First-principles data

r2SCAN meta-GGA predicts that Ag₂CaS₃SeSi [P1, No. 1] has an atomic volume of 22.2 Å³ per atom.

r2SCAN+rVV10 gives AgBa [P6₃/mmc, No. 194] an atomic volume of 40.9 Å³ per atom. In the lab, AgBa (Pnma) shows a volume of 35.86 Å³/atom (diffraction).

rev-vdW-DF2 gives FOTi [P4/mmm, No. 123] an atomic volume of 10.8 Å³ per atom.

PET-MAD-S 1.6 (machine-learned potential) gives AlPSi [R3m, No. 160] ((112̄0)-plane biaxial strain: +0.75%) an atomic volume of 20.8 Å³ per atom.

r2SCAN meta-GGA predicts that YCuSe2 [R-3m] has an atomic volume of 29.0 Å³ per atom.

r2SCAN meta-GGA gives As₂S₅Sr₂ [Pca2₁, No. 29] an atomic volume of 24.8 Å³ per atom.

HSE06 hybrid DFT predicts that MgMnTeO6 [P42nm] has an atomic volume of 10.2 Å³ per atom.

HSE06 hybrid DFT predicts that V2O5 [Cc] has an atomic volume of 17.7 Å³ per atom. As measured, V2O5 (Pmmn) has a volume of 12.91 Å³/atom (diffraction).

r2SCAN+rVV10 predicts that S₅SnVY [P2₁/m, No. 11] has an atomic volume of 20.9 Å³ per atom.

HSEsol gives MgS₃Zn₂ [Cmc2₁, No. 36] an atomic volume of 20.3 Å³ per atom.

r2SCAN meta-GGA predicts that GaPd₄Sn₃Y₂ [P4̄m2, No. 115] has an atomic volume of 20.8 Å³ per atom.

r2SCAN+D3(BJ) predicts that NaSbSr [F4̄3m, No. 216] has an atomic volume of 36.4 Å³ per atom.